Computed values

Q: What does rVV10 give for an ultrathin sheet of Hf2S3Se (No. 6) (4-layer stack)?
A: The cleavage energy E_cl is 0.4 J/m2.

Task: estimate the SevenNet-0 (machine-learned potential) result for Al3Cu2CoCa3Sr3 (No. 8).
Answer: volume per atom 31 Å³ per atom

Task: estimate the PBEsol result for Mn3Ge (Pm-3n) (on the lattice of Mo3Ge).
Answer: N(E) within ~0.2 eV of E_F 1.287 states/eV per atom, DOS spin polarization near E_F -23.63 %, second-order elastic constant C11 21.70 GPa, second-order elastic constant C12 -85.58 GPa, second-order elastic constant C44 30.77 GPa and maximum local spin moment 3.180 Bohr magnetons
As measured, unstrained Mn3Ge (hexagonal, breathing kagome, P63/mmc) has an ordered moment of 2.2 μB (for Mn, 10 K, polarized neutron diffraction).

Task: estimate the r2SCAN+rVV10 result for CaSnH12P6O12 (No. 148).
Answer: energy above the convex hull 63 meV/atom, cohesive energy (E_coh) 4.14 eV/atom, density ρ 2.39 g/cc and spin-orbit-corrected formation energy per atom -1.355 eV/atom

Q: What does HSE06 with spin–orbit coupling give for holes in defect chalcopyrite Al2CdSe4?
A: The thermopower S with 1e+18 carriers/cm³ at room temperature is 614 μV K⁻¹, the thermopower S with 1e+19 carriers/cm³ at room temperature is 418 μV K⁻¹, the thermopower S with 1e+20 carriers/cm³ at room temperature is 240 μV K⁻¹ and the thermopower S with 1e+21 carriers/cm³ at room temperature is 98 μV K⁻¹.

Q: What does r2SCAN with HSE06 band edges give for interstitial oxygen in Ruddlesden–Popper Sn2Ba3O7 (growth conditions most conducive to defect formation) (remark: further charges may be stable)?
A: The formation energy in the +1 charge state with the Fermi level at the valence band maximum is 1.04 eV, the formation energy in the 0 charge state with the Fermi level at the valence band maximum is 2.03 eV, the formation energy in the -1 charge state with the Fermi level at the valence band maximum is 4.88 eV and the formation energy in the -2 charge state with the Fermi level at the valence band maximum is 7.58 eV.

Task: estimate the r2SCAN result for AlGaPt2Y (No. 119).
Answer: principal EFG component V_zz at the Y site 8.83 ×10²¹ V/m², asymmetry parameter of the electric field gradient at Y 0.00, principal EFG component V_zz at the Ga site -1.51 ×10²¹ V/m², asymmetry parameter of the electric field gradient at Ga 0.00, absolute value of eQV_zz/h at the gallium nucleus 6.26 MHz and highest zero-field quadrupole resonance frequency of the Ga nuclei 3.13 MHz

Q: What does r2SCAN with HSE06 band edges give for YB2 on AlN(0001) (remark: this method failed its lab check)?
A: The barrier height Φ_Bn is 3.16 eV and the barrier height Φ_Bp is 2.45 eV.

Q: What does r2SCAN give for Ni6Y2B (No. 225)?
A: The Im ε_inter at ħω = 3 eV is 14 and the Im ε_inter at ħω = 5 eV is 6.1.

Task: estimate the r2SCAN+U result for MoCrLaO6 (No. 163).
Answer: volume per atom 13 Å³ per atom

Q: What does r2SCAN give for Ir2MoTa (No. 123)?
A: The plasma frequency is 7.41 eV, the root-mean-square Fermi velocity is 6.70 ×10⁵ m/s, the interconnect figure of merit ρλ is 6.53 ×10⁻¹⁶ Ω m², the lowest Drude plasma frequency is 7.31 eV, the largest principal plasma frequency is 7.45 eV and the ρλ product along the best axis is 6.21 ×10⁻¹⁶ Ω m².

Q: What does r2SCAN give for Ga3Pt3Y (No. 148)?
A: The principal EFG component V_zz at the Y site is 2.28 ×10²¹ V/m², the asymmetry parameter of the electric field gradient at Y is 0.00, the principal EFG component V_zz at the Ga site is 7.61 ×10²¹ V/m², the asymmetry parameter of the electric field gradient at Ga is 0.29, the absolute value of eQV_zz/h at the gallium nucleus is 31.5 MHz and the highest zero-field quadrupole resonance frequency of the Ga nuclei is 16.0 MHz.

Q: What does r2SCAN+rVV10 give for amorphous 88.7SiO2–8.2SrO–3.1Al2O3 (mol%) (remark: a learned potential made the glass; the cells have voids)?
A: The harmonic vibrational heat capacity per unit mass at 100 K is 0.257 J/g·K, the harmonic vibrational heat capacity per unit mass at 150 K is 0.397 J/g·K, the harmonic vibrational heat capacity per unit mass at 200 K is 0.514 J/g·K, the harmonic vibrational heat capacity per unit mass at 250 K is 0.611 J/g·K, the harmonic vibrational heat capacity per unit mass at room temperature is 0.693 J/g·K and the harmonic vibrational heat capacity per unit mass at 400 K is 0.818 J/g·K.

Task: estimate the r2SCAN with spin–orbit coupling result for TiCrSe3 (No. 11).
Answer: orbital magnetic moment of titanium with spins along the b axis -0.014 Bohr magnetons

Q: What does r2SCAN+rVV10 give for V(110) on MoC(10−11) (remark: this method failed its lab check)?
A: The W_sep is 5.03 J/m2, the work of adhesion (capped at twice the metal surface energy) is 5.03 J/m2 and the contact angle θ is 44 degrees.

Q: What does r2SCAN give for SnLiP (No. 166)?
A: The modulus of rigidity (G) is 33 GPa and the Young's modulus E is 79 GPa.

Task: estimate the r2SCAN result for TaV5Mo2 (I4/mmm).
Answer: net magnetic moment μ 0.3 Bohr magnetons per atom

Task: estimate the PBEsol result for Al8Sc3Ba (No. 156) (remark: without LO-TO splitting).
Answer: highest-frequency Γ mode without LO–TO splitting 415 cm-1

Task: estimate the r2SCAN result for Ti4CuN2 (Cmcm).
Answer: Ti-3d N(E_F) per eV per Ti atom 0.71, Cu-3d N(E_F) per eV per Cu atom 0.18 and N-2p N(E_F) per eV per N atom 0.067

Task: estimate the HSE06 result for the (100) surface of elpasolite Cs2NaBiF6 (Fm-3m) (ending in half a plane of Cs2F2 over NaBiF4, from the bulk band edges).
Answer: surface ionisation energy 6.1 eV

Q: What does r2SCAN+rVV10 give for GaCa3As3 (No. 176)?
A: The effective mass of electrons is 2.00 mₑ.

Task: estimate the r2SCAN result for SnZn4Au4 (No. 87).
Answer: reflectivity at 450 nm 79 %, reflectivity at 550 nm 82 %, reflectivity at 633 nm 82 % and reflectivity at 650 nm 82 %

Q: What does r2SCAN+D3(BJ) give for an ultrathin sheet of Mo3W2S6Se4 (No. 8) (1 layer thick)?
A: The cleavage energy E_cl is 0.4 J/m2.

Task: estimate the r2SCAN result for Ba2Zn6In (P-3m1).
Answer: small-sphere absorption in water over the 400–700 nm range 17 μm²/μm³ and small-sphere absorption in water over the 700–1350 nm range 4.2 μm²/μm³